formula & space group & case & method & result & experiment \\
\hline
Cd4MgS4Se & R3m & - & r²SCAN & calculated E_g (direct) 1.357 eV & - \\
FeSbO4 & I4_1md & +2.4% biaxial (001) strain at constant perpendicular cell length & r²SCAN & calculated E_g (direct) 1.354 eV & - \\
scheelite-type YVO4 & - & ε_[001] = +1%, uniaxial & GLLB-SC & calculated E_g (direct) 4.579 eV & unstrained YVO4 (I41/amd): band gap 3.7 eV (phosphor host, Eu activated) \\
Pb3SSeTe(100) surface & C2/m & 13.0 Å slab & LDA & calculated E_g (direct) 0.733 eV & - \\
NaC9H7O7 & P-1 & -1.5% uniaxial strain along [001] & DD-r²SCANH & calculated E_g (direct) 6.306 eV & - \\
Ca4N2ClI & P-6m2 & ε_[11-20] = -3%, uniaxial & HSE & calculated E_g (direct) 3.340 eV; strain-induced change in total energy 7.095 meV per atom; axial stress under uniaxial loading (tensile positive) -3.710 GPa & - \\
C4Cl3CoO4Ge & R3 & at 1.5 GPa & HSE06+D3(BJ) & calculated E_g (direct) 4.661 eV & - \\
SrCu2SiS4 & I-42m & biaxially strained by +2.4% in the (001) plane & HISS & calculated E_g (direct) 2.839 eV; strain-induced change in total energy 5.454 meV per atom; mean in-plane stress (negative in compression) 1.917 GPa & unstrained SrCu2SiS4 (P31): smallest direct gap 3.4 eV (powder, diffuse reflectance) \\